Computed values

At the r2SCAN meta-GGA level, ScMg3Pd4 (P4/mmm) shows a volume of 16.3 Å³/atom.
According to r2SCAN meta-GGA, HgSO4 (Pmn21) has an electron Fröhlich parameter αe of 2.60, an electron polaron binding energy of 98 meV, an electron-polaron mass m_pol of 0.64 mₑ and an average LO phonon energy of 36 meV.
At the r2SCAN meta-GGA level, a neutral Co antisite on the Ge site in Ru3Co3Ge2Si4 (Amm2, #38) (36 atoms per supercell) shows a largest displacement magnitude among host-lattice atoms of 0.240 Å.
At the PET-OMat-S (machine-learned potential) level, InGa2Al2As5 (Cm, #8) shows a lowest zone-center optical phonon frequency (negative if imaginary) of 50.80 cm⁻¹.
According to r2SCAN+U+rVV10, Ag3MoBr6Cl2 (C2/m) has a calculated band gap of 0.00 eV.
At the r2SCAN+rVV10 level, Ruddlesden-Popper Ba3Zr2S7 (I4/mmm, #139) shows an electric field gradient Vzz at Zr of -1.31 ×10²¹ V/m², a (Vxx − Vyy)/Vzz at the Zr site of 0.00, a size of the Zr NMR quadrupolar coupling CQ of 5.57 MHz and a highest-frequency Zr NQR line of 1.67 MHz.
According to r2SCAN+U, BaMo(BO3)2 (P-1, #2) has a size of the Mo NMR quadrupolar coupling CQ of 6.44 MHz, a highest-frequency Mo NQR line of 1.87 MHz, an electric field gradient Vzz at B of 2.69 ×10²¹ V/m², a (Vxx − Vyy)/Vzz at the B site of 0.14, a size of the B NMR quadrupolar coupling CQ of 2.64 MHz and a highest-frequency B NQR line of 1.32 MHz.
According to r2SCAN+rVV10, AgZn2Te3 (Cc, #9) has an Ag 4d projected DOS at the Fermi level (states/eV per Ag atom) of 0.28, a Zn 3d projected DOS at the Fermi level (states/eV per Zn atom) of 0.023, a Te 5s projected DOS at the Fermi level (states/eV per Te atom) of 0.005 and a Te 5p projected DOS at the Fermi level (states/eV per Te atom) of 0.72.
At the r2SCAN meta-GGA level, Mg6In5Sn (Immm) shows an electronic density of states at the Fermi level N(EF) of 0.37 per eV per atom.
At the r2SCAN meta-GGA level, Ta4VW5 (P4/mmm, #123) shows a lightness in the CIE L*a*b* color space of 77, an a* of 1, a b* coordinate in CIELAB colour space of 0.00 and a metric chroma C*ab of 1.
According to r2SCAN meta-GGA, Zr2CrAl3 (P63/mmc, #194) has an electronic density of states at the Fermi level N(EF) of 0.52 per eV per atom.
According to HSE06 hybrid DFT, Cu2CrTi3(PO4)6 (R3, #146) has a calculated spin-resolved band gap (one channel) of 3.60 eV.
At the HSE06 hybrid DFT level, Mo15N16 (Cm, #8) shows a calculated band gap of 0.00 eV.
At the r2SCAN meta-GGA level, MoMnB2 (Amm2, #38) shows a volume dependence of the magnetic moment, ∂ln m/∂ln V of 1.45 and a bulk modulus of 254 GPa.
According to r2SCAN meta-GGA, LaAgAuIn (F-43m, #216) has an average Bader volume of La of 21.0 Å³, an average Bader volume of Ag of 22.6 Å³, an average Bader volume of Au of 26.6 Å³ and an average Bader volume of In of 22.8 Å³.
According to r2SCAN+U and HSE06, alluaudite-type NaMn3(HPO4)2(PO4) has a frequency of the most intense IR-active phonon of 2409 cm⁻¹, an integrated molar absorption coefficient of the strongest IR band of 8409 km/mol, a combined IR intensity of all vibrational modes of 22930 km/mol and an ωLO,max of 2550 cm⁻¹.
At the r2SCAN+rVV10 level, Ba2Zn2P3 (C2/m, #12) shows an incompressibility of 54 GPa.
According to r2SCAN meta-GGA, Bi3In5S12 (C2/m, #12) has a minimum In–S interatomic distance of 2.52 Å and a minimum Bi–S interatomic distance of 2.63 Å.
At the r2SCAN meta-GGA level, the (105) facet of HfTaPS (Imm2, #44) shows a surface energy of 1.98 J/m².
According to r2SCAN+U, MnSc2TiO6 (P21/c) has a number of 2p electrons per oxygen atom in filled states of 5.0 and an occupied O 2p band centre relative to the VBM of -3.97 eV.
At the r2SCAN+rVV10 level, C18H6Ca3O12 (R-3, #148) (remark: without LO-TO splitting) shows a highest-frequency Γ mode without LO–TO splitting of 3173 cm⁻¹.
According to r2SCAN meta-GGA, the 119Sn Mössbauer parameters of Mn2Rh5SnB2 (P4/mbm, #127) has a Sn isomer shift δ (vs. CaSnO3 or SnO2) of 1.38 mm/s, a QS(Sn) of -1.00 mm/s, an electric field gradient Vzz at Sn of 12.1 ×10²¹ V/m² and a (Vxx − Vyy)/Vzz at the Sn site of 0.00.
According to HSE06 hybrid DFT, a defect pair of Y substituting for Al and an O interstitial in alpha-Al2O3 has an E(+1/+2) - E_VBM of 0.24 eV, an E_CBM - E(+1/+2) of 7.87 eV, an E(0/+1) - E_VBM of 1.18 eV and an E_CBM - E(0/+1) of 6.92 eV.
When HfPt (Pm-3m) is measured, the volume is 16.85 Å³/atom (diffraction). At the r2SCAN meta-GGA level, HfPt (Pnma, #62) shows a volume of 18.6 Å³/atom.